Calculated properties

r2SCAN+rVV10 run on Cs2AsBr5 (space group #107) finished: electron density of states mass = 2.1 m_e, effective density of conduction states at 300 K = 7.5e+19 per cm³, distance to the next conduction band = 0.73 eV, hole mass = 2.1 m_e, hole density of states mass = 5.0 m_e, effective density of valence states at 300 K = 2.8e+20 per cm³
r2SCAN+rVV10 run on C13H9ClO4 (space group P21) finished: hole mass (along a) = 1.3 m_e, hole mass (along b) = 30 m_e
HSE06 + spin-orbit coupling run on MgHgSe2 (space group R3m) finished: undoped conductivity over relaxation time (600 K) = 0.00021 ×10¹⁸ per Ω m s, undoped conductivity over relaxation time (900 K) = 0.010 ×10¹⁸ per Ω m s
DFT (PBEsol) run on Ag2EuSi2 (space group #139), -0.8% biaxial strain in the (110) plane finished: lattice constant a = 4.208 Å, lattice constant c = 10.42 Å, density = 7.627 g/cm³, mean distance to the nearest neighbour = 2.576 Å, shortest distance from Eu to its first shell of neighbours = 3.167 Å, longest distance from Eu to its first shell of neighbours = 3.349 Å [experiment: unstrained Ag2EuSi2 (I4/mmm): a = 4.309, c = 10.49 Å (diffraction)]
HSE06 + spin-orbit coupling run on In3ZnAsTe4 (space group #1) finished: undoped Seebeck coefficient with scattering by density of states (600 K) = -999 μV/K, undoped Seebeck coefficient with scattering by density of states (900 K) = -665 μV/K
r2SCAN with HSE06 band edges run on ordered Mg0.5Cd0.5SiP2 (space group #82), Si vacancy defect (VSi), site 2d at 0 0.5 0.75, in the growth that favours it most (remark: further charges may be stable) finished: formation energy with Fermi level at valence band top (charge -4) = 10.73 eV
DFT (r2SCAN) run on Hf2BTe (space group #166) finished: electrons per atom (filled shells, Hf 5d) = 2.9, band centre from the Fermi level (filled shells, Hf 5d) = -2.87 eV, electrons per atom (filled shells, B 2p) = 2.7, band centre from the Fermi level (filled shells, B 2p) = -2.23 eV, electrons per atom (filled shells, Te 5s) = 1.6, band centre from the Fermi level (filled shells, Te 5s) = -12.37 eV
r2SCAN+rVV10 run on face-centered cubic Pt(110)/orthorhombic BaCl2(001) junction finished: shortest distance across = 2.39 Å, interface dipole = 1.63 eV
r2SCAN+rVV10 shifted to the HSE06 gap run on Rb2LaBiTe4 (space group P2/m) finished: refractive index at 589 nm (nearly perpendicular to the ab plane) = 2.93, refractive index at 589 nm (at 5° from a) = 3.40, refractive index at 589 nm (along b) = 3.58
DFT (PBEsol) run on VTi2Si2Ge (space group #65) finished: formation energy = -0.50 eV per atom
DFT (r2SCAN) run on Sc4CCl5 (space group C2/m) finished: colour CIELAB (L*) = 64, colour CIELAB (a*) = -13, colour CIELAB (b*) = 24, colour CIELAB (C*) = 27
DFT (r2SCAN) run on Ti12CoGa3 (space group Pmm2) finished: volume = 16.0 Å³ per atom